Calculated properties

[MACE-MPA-0 (machine-learned potential)] AlAuGeSe₄ (I4̄), in the AuAlSiSe₄ lattice: GH = 14.85 GPa, Hill-averaged Young's modulus = 39.70 GPa, elastic stiffness coefficient c11 = 56.23 GPa, elastic stiffness coefficient c12 = 29.57 GPa, elastic stiffness coefficient c13 = 36.36 GPa, elastic stiffness coefficient c33 = 48.64 GPa
[DFT (PBEsol)] Y₂S₃ (R3̄): minimum optical phonon frequency ω_min at the Γ point (imaginary modes negative) = 88.60 cm^-1, average electronic part of the relative permittivity = 5.988, directionally averaged long-wavelength refractive index = 2.447, Δn (ne − no) = -0.136; vs experiment: Y2S3 (P21/m): refractive index = 2.61 (at 589 nm, only one index listed)
[r2SCAN meta-GGA] BaLa2In3 (P4/mmm): elastic shear modulus = 18.6 GPa, modulus of elasticity in tension = 48.3 GPa, Poisson's ratio = 0.30, crystal density = 6.29 g/cm^3, modulus of hydrostatic compression = 39.8 GPa, A^U = 2.5
[r²SCAN+U] FeYBa₂O₆ (Fm3̄m): elastic shear modulus = 84.4 GPa, modulus of elasticity in tension = 211 GPa, Poisson's ratio = 0.25, crystal density = 6.21 g/cm^3, modulus of hydrostatic compression = 142 GPa, A^U = 0.05
[r²SCAN with spin–orbit coupling] FeCo2Pt3 (Cmmm): spin magnetisation = 1.23 T
[HSE06 hybrid DFT] amorphous InGaZnO4, Ta on In's site, mean over sites (remark: this method failed its lab check; a learned potential made the glass; often metastable; the carrier often lies away from the defect): ε(0/2+) − Ev = 2.98 eV, Ec − ε(0/2+) = -0.29 eV
[DFT-LDA] GaInSTe (Pm), neutral sulfur vacancy (V_S) (next to 1 Ga and 2 In), 32-atom supercell, referenced to the pure elements (remark: doubtful: it includes the strain energy of another functional's geometry): formation energy E_f = 2.5 eV
[r2SCAN meta-GGA] AgNb₃ (Cmmm): DOS at the Fermi level = 0.67 per eV per atom
[r2SCAN meta-GGA] Ag₆SiO₈S (I4₁/amd), for T = 300 K: upper cut-off frequency enclosing 50% of the integrated spectral thermal conductivity κ(ω) for 100 nm grains = 45 cm^-1, upper cut-off frequency enclosing 90% of the integrated spectral thermal conductivity κ(ω) for 100 nm grains = 286 cm^-1
[r²SCAN+U] Mg3Ge3V2O12 (C2/m): elastic shear modulus = 93 GPa, modulus of elasticity in tension = 237 GPa
[r²SCAN shifted to the HSE06 gap] AlAsO₄ (C222₁): index of refraction along a at a wavelength of 589 nm = 1.55, refractive index along the b axis at 589 nm = 1.55, n (E ∥ c, λ = 589 nm) = 1.57; vs experiment: AlAsO4 (P3121): refractive index = 1.591 (at 589 nm, in the basal plane); AlAsO4 (alloy, P42/mnm): refractive index = 1.95 (at 589 nm, along c)
[r2SCAN meta-GGA] AuCsH₂ (R3̄m) (remark: doubtful: it relaxed to a cell whose proportions differ from the given one's by over 8%): electron band mass = 0.57 m₀
[r2SCAN meta-GGA] Sr₅Ba₃Ge₁₆ (Pm) (remark: doubtful: it includes the strain energy of another functional's geometry): ΔHf = -0.5 eV/atom
[r²SCAN+rVV10 with HSE06 band edges] MoSi₂N₄ monolayer on a TiN(100) electrode (remark: this method failed a lab check: a barrier's change between two contacts, against spectra): n-SBH = -0.022 eV, p-SBH = 2.399 eV
[r²SCAN shifted to the HSE06 gap] Gd₂O₂Te (I4/mmm): refractive index extrapolated to infinite wavelength = 2.56, high-frequency dielectric constant = 6.54, n at 589 nm = 2.77, double refraction at long wavelengths = 0.219, birefringence at 589 nm = 0.333, energy at which direct absorption first reaches 1 per micrometre = 2.75 eV
[r²SCAN+rVV10] C11H11NO5Zn (P21): C 2p electron count per atom (filled states) = 2.7, mean energy of the filled carbon 2p states measured from the valence band edge = -4.51 eV, O 2p electron count per atom (filled states) = 4.8, mean energy of the filled oxygen 2p states measured from the valence band edge = -3.07 eV